First-principles data

crystal & symmetry & measured & method & PBEsol volume at 300 K including vibrational effects [A^3/atom] \\
\hline
chalcopyrite MgSnP2 & - & - & PBEsol, at 300 K with vibrations & 24.97 \\
Hf2SnC MAX phase & - & - & PBEsol, at 300 K with vibrations & 17.09 \\
HgPb5Bi2 & Pmmm & - & PBEsol, at 300 K with vibrations & 30.25 \\
CaPtAs & P63/mmc & - & PBEsol, at 300 K with vibrations & 21.20 \\
ThMn2B6 & Immm & - & PBEsol, at 300 K with vibrations & 9.21 \\
LuNiCu4 & F-43m & - & PBEsol, at 300 K with vibrations & 13.44 \\
CoAl3O6 & R3 & - & PBEsol, at 300 K with vibrations & 8.63 \\
Tl3PbBi & I4mm & - & PBEsol, at 300 K with vibrations & 30.22 \\
TaB & I41/amd & TaB (Cmcm): volume 11.21 Å³/atom (diffraction) & PBEsol, at 300 K with vibrations & 11.19 \\
Th5SiSb3 & P63/mcm & - & PBEsol, at 300 K with vibrations & 27.48 \\
Y4Ni2C5 & Pmm2 & - & PBEsol, at 300 K with vibrations & 13.95 \\
ThTiO4 & I41/amd & - & PBEsol, at 300 K with vibrations & 14.74 \\
PrNdSb2 & R-3m & - & PBEsol, at 300 K with vibrations & 31.92 \\
L12 ScAl3 & - & - & PBEsol, at 300 K with vibrations & 17.12 \\
Ni3Al7 & Im-3m & - & PBEsol, at 300 K with vibrations & 14.54 \\
La4Sb3 & I-43d & volume 31.89 Å³/atom (diffraction) & PBEsol, at 300 K with vibrations & 31.60 \\